First-principles data

Calculations on monoclinic MnSe2I12 (space group C2/m) with r2SCAN+U+rVV10 (remark: has imaginary modes; without LO-TO splitting) yield a top zone-centre optical mode of 190 cm-1.
With r2SCAN+U, we obtain for monoclinic MnVP2O7 (space group C2) (remark: without LO-TO splitting) a top zone-centre optical mode of 1118 cm-1.
With N12, we obtain for Mg2Si (space group Fm-3m) (+2% biaxial strain in the (111) plane, other dimensions held) (remark: without LO-TO splitting) a top zone-centre optical mode of 301 cm-1. When unstrained Mg2Si (Fm-3m) is measured, the highest zone-centre phonon is 267 cm⁻¹ (at 300 K).
Calculations on MgCd2As2 (space group P-3m1) with MACE-MPA-0 (machine-learned potential) (remark: without LO-TO splitting) yield a top zone-centre optical mode of 164 cm-1.
Calculations on rhombohedral Ga4Bi3As (space group R3m) with r²SCAN (remark: without LO-TO splitting) yield a top zone-centre optical mode of 237 cm-1.
With r²SCAN, we obtain for La5SbP4 (space group Immm) (remark: without LO-TO splitting) a top zone-centre optical mode of 268 cm-1.
Calculations on trigonal RbAgSiF6 (space group P312) with DFT-LDA (remark: without LO-TO splitting) yield a top zone-centre optical mode of 722 cm-1.
With rev-vdW-DF2, we obtain for Ga2TeSe (space group P63mc) (remark: without LO-TO splitting) a top zone-centre optical mode of 285 cm-1.
Calculations on A15 V3Au (space group Pm-3n) with DFT-LDA (remark: without LO-TO splitting) yield a top zone-centre optical mode of 249 cm-1.
Calculations on monoclinic Ag2CdSnS4 (space group Pm) (+4.5% uniaxial deformation along [100], cell otherwise fixed) with PET-OMat-S (machine-learned potential) (remark: without LO-TO splitting) yield a top zone-centre optical mode of 314 cm-1.
Calculations on tetragonal BeSe (space group P4/nmm) with rev-vdW-DF2 (remark: without LO-TO splitting) yield a top zone-centre optical mode of 603 cm-1. When BeSe (F-43m) is measured, the highest zone-centre phonon is 501 cm⁻¹ (film, Raman scattering).
Calculations on trigonal Ba2SF2 (space group P-3m1) with vdW-DF-C09 (remark: without LO-TO splitting) yield a top zone-centre optical mode of 266 cm-1.
Calculations on hexagonal Au2PbGa2 (space group P63/mmc) with HSE (remark: without LO-TO splitting) yield a top zone-centre optical mode of 162 cm-1.
Calculations on rhombohedral CH6F6N3As (space group R-3m) (at a pressure of 1.5 GPa) with r2SCAN+D3(BJ) (remark: without LO-TO splitting) yield a top zone-centre optical mode of 3705 cm-1.
Calculations on CaSnCl6 (space group P312) with MACE-MPA-0 (machine-learned potential) (remark: without LO-TO splitting) yield a top zone-centre optical mode of 299 cm-1.
Calculations on trigonal SrMg2Bi2 (space group P-3m1) with r²SCAN (remark: without LO-TO splitting) yield a top zone-centre optical mode of 232 cm-1.
Calculations on tetragonal Ni2CoAl4 (space group P4/mmm) with GGA-PBEsol (remark: without LO-TO splitting) yield a top zone-centre optical mode of 377 cm-1.
Calculations on CuTaO3 (space group R-3c) with HSE (remark: without LO-TO splitting) yield a top zone-centre optical mode of 893 cm-1.
With PET-OMAD-S+D3(BJ) (machine-learned potential), we obtain for rhombohedral LiLuTe2 (space group R-3m) (remark: without LO-TO splitting) a top zone-centre optical mode of 242 cm-1.
With GGA-PBEsol, we obtain for tetragonal ScCdPt2In2 (space group P-4m2) (remark: without LO-TO splitting) a top zone-centre optical mode of 222 cm-1.
Calculations on trigonal HfTi2SnC4 (space group P3m1) with SevenNet-0 (machine-learned potential) (remark: without LO-TO splitting) yield a top zone-centre optical mode of 604 cm-1.
With GGA-PBEsol, we obtain for monoclinic GaB3Sb2As2 (space group Cm) (remark: without LO-TO splitting) a top zone-centre optical mode of 624 cm-1.
With GGA-PBEsol, we obtain for Lu2C3N6 (space group R32) (+2.25% biaxial strain in the (10-10) plane) (remark: without LO-TO splitting) a top zone-centre optical mode of 2044 cm-1. In experiments on unstrained Lu2C3N6 (R-3c), the highest zone-centre phonon is 2080 cm⁻¹ (infrared).
Calculations on rhombohedral Pb2LaTaO6 (space group R-3) with HSE (remark: without LO-TO splitting) yield a top zone-centre optical mode of 775 cm-1.
Calculations on monoclinic C20H28F2O4 (space group P21/c) with r2SCAN+D3(BJ) (remark: without LO-TO splitting) yield a top zone-centre optical mode of 3207 cm-1.
Calculations on cubic BeZn3S4 (space group P-43m) (+1.6% uniaxial deformation along [001], cell otherwise fixed) with r²SCAN (remark: without LO-TO splitting) yield a top zone-centre optical mode of 477 cm-1.
Calculations on cubic KTaO3 (+0.5% axial strain in the [110] direction) with r²SCAN (remark: without LO-TO splitting) yield a top zone-centre optical mode of 534 cm-1. Experimentally, unstrained KTaO3 (Pm-3m) has a highest zone-centre phonon of 543 cm⁻¹ (powder, 300 K, infrared reflectivity).
With PET-OMat-S (machine-learned potential), we obtain for PdNi3Ge2 (space group P3m1) (remark: without LO-TO splitting) a top zone-centre optical mode of 278 cm-1.
Calculations on tetragonal ScZr2MgN (space group P4/mmm) (biaxial ε∥ = +2.4%, (001) plane) with DFT-LDA (remark: without LO-TO splitting) yield a top zone-centre optical mode of 575 cm-1.
Calculations on BaLaS2Cl (space group P4/nmm) with PET-MAD-S 1.6 (machine-learned potential) (remark: without LO-TO splitting) yield a top zone-centre optical mode of 361 cm-1.
Calculations on monoclinic Sr2P2O7 (space group C2/m) with r2SCAN+D4 (remark: without LO-TO splitting) yield a top zone-centre optical mode of 1106 cm-1.
With r²SCAN, we obtain for rhombohedral Cd2Fe3Si (space group R-3m) (biaxial ε∥ = +1.6%, (0001) plane) (remark: without LO-TO splitting) a top zone-centre optical mode of 410 cm-1.